## NbTiZr2 [Fm-3m, #225]
r²SCAN results
bare plasma frequency ωpl: 5.13 eV
root-mean-square Fermi velocity: 4.59 ×10⁵ m/s
λ × ρ0: 8.86 ×10⁻¹⁶ Ω m²
current spin polarisation P: 1 %

## GaMgSnY [Pmmm, #47]
r²SCAN results
partial DOS of Y 4d states at EF per eV and Y atom: 0.56
partial DOS of Ga 4s states at EF per eV and Ga atom: 0.10
partial DOS of Ga 4p states at EF per eV and Ga atom: 0.30
partial DOS of Sn 5s states at EF per eV and Sn atom: 0.046
partial DOS of Sn 5p states at EF per eV and Sn atom: 0.33

## Cd2MgS2Te [P3m1, #156]
rSCAN results
directional harmonic mean hole mass ⟨1/mh*⟩⁻¹: 0.308 mₑ

## As3Mg2PSn2 [C2, #5], point defect Cr_Sn
r²SCAN+rVV10 with HSE06 band edges results
E(+/0) - E_VBM: 0.04 eV
E_CBM - E(+/0): 1.45 eV
E(0/-) - E_VBM: 1.04 eV
E_CBM - E(0/-): 0.44 eV

## AsW [Pnma, #62]
r²SCAN results
ΔHf: 0.03 eV per atom

## AgCa2Sr [P4mm, #99]
r²SCAN results
cohesive energy (E_coh): 2.33 eV per atom
mass density: 3.15 g cm⁻³

## PtP2(100)/FeP2(101)
r²SCAN+rVV10 with HSE06 band edges results
band offset VBM(film) − VBM(substrate): 0.0952 eV
band offset CBM(film) − CBM(substrate): 0.238 eV

## FeLi2Mg2MnO16P4 [P1, #1]
r²SCAN+U results
calculated smallest direct gap: 1.87 eV

## AgMg3Sc [Pnma, #62]
r²SCAN results
avg. Bader charge (Sc): 0.99 e
avg. Bader charge (Mg): 0.69 e
avg. Bader charge (Ag): -3.08 e

## Mo5PtV6 [Immm, #71]
r²SCAN results
bare plasma frequency ωpl: 4.54 eV
root-mean-square Fermi velocity: 4.84 ×10⁵ m/s
λ × ρ0: 12.4 ×10⁻¹⁶ Ω m²
lowest plasma frequency ωp: 4.37 eV
maximum plasma energy ħω_p: 4.85 eV
ρ0λ along the best axis: 11.3 ×10⁻¹⁶ Ω m²

## GeLaPRu2 [I4mm, #107]
r²SCAN results
near-Fermi-level density of states (DOS, window half-width ≈ 0.2 eV): 0.422 states/eV per atom

## CuBr(110)/InGaP2(100) [zincblende (110)]
r²SCAN+rVV10 with dielectric-dependent hybrid r²SCAN band edges results
remark: not checked against measurements
band offset VBM(film) − VBM(substrate): -0.44 eV
band offset CBM(film) − CBM(substrate): 0.33 eV

## BaPt2S3 [P41212, #92], electrons as charge carriers
r²SCAN + spin-orbit coupling results
remark: The undoped crystal's own electrons and holes change the coefficient by 10 μV/K or more up to 10¹⁸ per cm³ at 900 K, and the second set's often at heavier doping and lower temperature too. Those values hang on the gap, and on giving electrons and holes the same relaxation time. r2SCAN usually makes a gap too narrow
maximum S²σ/τ at 300 K: 21 ×10¹⁰ W/(m K² s)
maximum S²σ/τ at 600 K: 37 ×10¹⁰ W/(m K² s)
maximum S²σ/τ at 900 K: 44 ×10¹⁰ W/(m K² s)

## rhombohedral S [R-3]
r²SCANh results
volume per atom: 25.6 Å3/atom
experimental value: volume = 23.56 Å³/atom (183 K, diffraction)

## CaHfLa2O6 [P21/c, #14]
r²SCAN results
vibrational free energy F_vib at T = 50 K: 54 meV atom⁻¹
vibrational free energy F_vib at T = 100 K: 52 meV atom⁻¹
vibrational free energy F_vib at T = 200 K: 40 meV atom⁻¹
vibrational free energy F_vib at T = 298 K: 19 meV atom⁻¹
vibrational free energy F_vib at T = 600 K: -82 meV atom⁻¹
vibrational free energy F_vib at T = 1000 K: -273 meV atom⁻¹

## LaBi2O4F [P4/mmm]
r²SCAN results
ΔHf: -2.27 eV per atom

## Al3Ti [I4/mmm, #139], single lanthanum impurity atom
r²SCAN results
remark: it replaces Ti
E_sol at the solubility limit: 2.56 eV
volume change: 23.3 Å³ per solute atom

## Ge2InNaO6 [C2/c, #15]
r²SCAN+rVV10 results
mass density: 5.09 g cm⁻³
energy relative to the most stable decomposition products: -9 meV atom⁻¹
cohesive energy (E_coh): 4.86 eV per atom

## 1L-MoSe2 in contact with Ti2CCl2
r²SCAN+rVV10 with HSE06 band edges results
remark: this method failed a lab check: a barrier's change between two contacts, against spectra
Schottky barrier to the conduction band: 0.914 eV
Schottky barrier to the valence band: 0.891 eV

## BaCV [P4/nmm, #129]
r²SCAN results
site magnetic moment (max.): 0.33 μ_B
μ_0M_s: 0.00 T
Fermi-level spin polarization magnitude: 0.00 %
magnetic energy difference ΔE = E_other − EFM (lowest-energy other order): -45 meV per magnetic atom

## La2RhSe [P4/mmm, #123]
HSE06 results
near-Fermi-level density of states (DOS, window half-width ≈ 0.2 eV): 0.546 states/eV per atom
average vF: 5.175 10⁵ m/s

## cubic spinel CuO4Rh2
AM05 results
near-Fermi-level density of states (DOS, window half-width ≈ 0.4 eV): 0.934 states/eV per atom
spin polarization near the Fermi level: -11.14 %
maximum local spin moment: 0.153 μ_B
experimental value: CuO4Rh2 (tetragonally distorted spinel, I41/amd): ordered moment = 0.56 μB (powder, for Cu, 4 K, neutron scattering)

## Li2CdSiSe4 [I-42m]
HSE06 results
electron effective mass: 0.21 mₑ

## Al8SbAs7 [F-43m]
r²SCAN results
avg. Bader charge (Al): 2.05 e
avg. Bader charge (Sb): -1.94 e
avg. Bader charge (As): -2.06 e